Computed values

With r²SCAN, we obtain for CaRh2In3 [Cmcm] an energy above hull of 49 meV/atom, a cohesive energy of 3.91 eV/atom, a states at Fermi level of 0.49 per eV per atom, an unenhanced Sommerfeld coefficient of 6.90 mJ/(mol K²) and a density of 7.74 g/cm³.

Calculations on RhNiBaP$_2$ [I$\bar{4}$m2, tetragonal] with r²SCAN yield an energy above hull of 40 meV/atom, a cohesive energy of 4.73 eV/atom, a states at Fermi level of 0.76 per eV per atom, an unenhanced Sommerfeld coefficient of 9.00 mJ/(mol K²) and a density of 6.21 g/cm³.

With PBEsol+DMFT, we obtain for a (10$\bar{1}$0)-oriented W$_2$NiCoP$_4$ surface [P$\bar{3}$m1, trigonal] (8.6 Å film) an electronic heat capacity coefficient γ of 10.328 mJ/(mol K²).

Calculations on Hf4Ti2Al3N3 [C2/c] with r²SCAN yield an energy above hull of 34 meV/atom, a cohesive energy of 6.20 eV/atom, a states at Fermi level of 0.37 per eV per atom, an unenhanced Sommerfeld coefficient of 10.3 mJ/(mol K²), a density of 8.75 g/cm³ and a formation energy with spin-orbit coupling of -1.199 eV/atom.

With PBEsol+DMFT, we obtain for NiVAs [Pnma, orthorhombic] an electronic heat capacity coefficient γ of 3.540 mJ/(mol K²).

Calculations on Al$_4$Ag$_3$ [I4mm, tetragonal] with r²SCAN yield an energy above hull of 28 meV/atom, a cohesive energy of 3.29 eV/atom, a states at Fermi level of 0.30 per eV per atom, an unenhanced Sommerfeld coefficient of 5.04 mJ/(mol K²) and a density of 6.25 g/cm³.

With PBEsol+DMFT, we obtain for the (010) surface of Zr2TiN [Immm] (8.1 Å film) an electronic heat capacity coefficient γ of 10.804 mJ/(mol K²).

Calculations on Sn$_4$AgIr$_3$La$_2$ [P$\bar{4}$m2, tetragonal] with r²SCAN yield an energy above hull of 40 meV/atom, a cohesive energy of 5.13 eV/atom, a states at Fermi level of 0.52 per eV per atom, an unenhanced Sommerfeld coefficient of 12.3 mJ/(mol K²), a density of 10.58 g/cm³ and a formation energy with spin-orbit coupling of -0.604 eV/atom.

With r²SCAN, we obtain for In$_3$Pt$_2$Ca$_2$ [C2/m, monoclinic] an energy above hull of 53 meV/atom, a cohesive energy of 4.07 eV/atom, a states at Fermi level of 0.34 per eV per atom, an unenhanced Sommerfeld coefficient of 5.60 mJ/(mol K²), a density of 8.50 g/cm³ and a formation energy with spin-orbit coupling of -0.806 eV/atom.

Calculations on Rh$_2$GdSi$_2$ [I4/mmm, tetragonal] with r²SCAN yield an energy above hull of 0.0 meV/atom, a cohesive energy of 6.02 eV/atom, a states at Fermi level of 0.25 per eV per atom, an unenhanced Sommerfeld coefficient of 2.90 mJ/(mol K²) and a density of 8.48 g/cm³. In the lab, it shows a Sommerfeld coefficient of 4 mJ/(mol K²) (roughly, in the antiferromagnetic phase, below 5 K, from the heat capacity, on a single crystal).

With r²SCAN, we obtain for Fe2RhCu [I4/mmm] an energy above hull of 105 meV/atom, a cohesive energy of 4.71 eV/atom, a states at Fermi level of 0.53 per eV per atom, an unenhanced Sommerfeld coefficient of 5.04 mJ/(mol K²) and a density of 9.22 g/cm³.

With r²SCAN, we obtain for cotunnite hafnium oxide (HfO2) a volume at 300 K of 10.02 Å³/atom, a density at 300 K of 11.63 g/cm³, a static bulk modulus of 248 GPa, a bulk modulus at 0 K of 237 GPa, a bulk modulus at 300 K of 231 GPa and a heat capacity at constant pressure at 300 K of 57.0 J/(mol K). Experiment gives HfO2 (Pnma) a bulk modulus of 340 GPa (PbCl2 type). Experiment gives HfO2 (P21/c) a volume of 11.53 Å³/atom (diffraction). Experiment gives HfO2 (phase not stated) a heat capacity of 60.25 J/(mol K) (298.15 K). Experiment gives HfO2 (tetragonal, P42/nmc) a density of 10.01 g/cm³ (high-temperature phase).

Calculations on BaAg3Sn [Imma] with r²SCAN yield an energy above hull of 99 meV/atom, a cohesive energy of 3.03 eV/atom, a states at Fermi level of 0.37 per eV per atom, an unenhanced Sommerfeld coefficient of 4.40 mJ/(mol K²), a density of 7.05 g/cm³ and a formation energy with spin-orbit coupling of -0.250 eV/atom.

With r²SCAN, we obtain for Ga$_2$Ni$_4$YLa$_2$ [C2/m, monoclinic] an energy above hull of 45 meV/atom, a cohesive energy of 4.52 eV/atom, a states at Fermi level of 0.61 per eV per atom, an unenhanced Sommerfeld coefficient of 12.87 mJ/(mol K²) and a density of 7.23 g/cm³.

With PBEsol+DMFT, we obtain for CoFeSi [Pnma, orthorhombic] an electronic heat capacity coefficient γ of 19.743 mJ/(mol K²).

Calculations on SnInPt$_2$Ca [P4/nmm, tetragonal] with r²SCAN yield an energy above hull of 58 meV/atom, a cohesive energy of 4.61 eV/atom, a states at Fermi level of 0.50 per eV per atom, an unenhanced Sommerfeld coefficient of 5.95 mJ/(mol K²), a density of 9.94 g/cm³ and a formation energy with spin-orbit coupling of -0.763 eV/atom.